In3TaO7 (space group P-1) by HSE => calculated Eg 3.2 eV
SiO2 (space group I-42d, tetragonal) by DD-r2SCANH => calculated Eg 10.8 eV; vs measured: SiO2 (amorphous, fused silica): band gap = 9.0 eV (298 K)
Mn6RuSn (space group Fm-3m) by r²SCAN => calculated Eg 0.0 eV
Sr2SiF8 (space group C2/m, monoclinic), +2% uniaxial strain along [001] by r2SCANh => calculated Eg 8.6 eV
CdSn3TeSe3 (space group Amm2, orthorhombic) by HSE => calculated Eg 0.0 eV
NaLiSn2Se4 (space group Fmm2) by r2SCAN+rVV10 => calculated Eg 0.0 eV
trirutile CoTa2O6 by HSE => calculated Eg 3.9 eV; vs measured: optical gap = 3.22 eV (taking the gap as direct, at an unstated temperature, by diffuse reflectance, on a powder)
chalcopyrite CuGaS2 (space group I-42d), +0.75% uniaxial strain along [100] by PBEsol+D3(BJ) => calculated Eg 0.8 eV; vs measured: unstrained CuGaS2 (I-42d): band gap = 2.4 eV
AgCuSe (space group Cmcm, orthorhombic) by r²SCAN => calculated Eg 0.1 eV
Cs2CaTe2 (space group Cmc21) by HSE => calculated Eg 3.0 eV
Li2InGaO4 (space group I-4), at 3 GPa by rMGGAC (remark: doubtful: the run may have ended in a false, metastable or unconverged electronic or spin state) => calculated Eg 3.4 eV
Na5AgBr6 (space group C2/m, monoclinic) by r2SCAN+rVV10 => calculated Eg 3.5 eV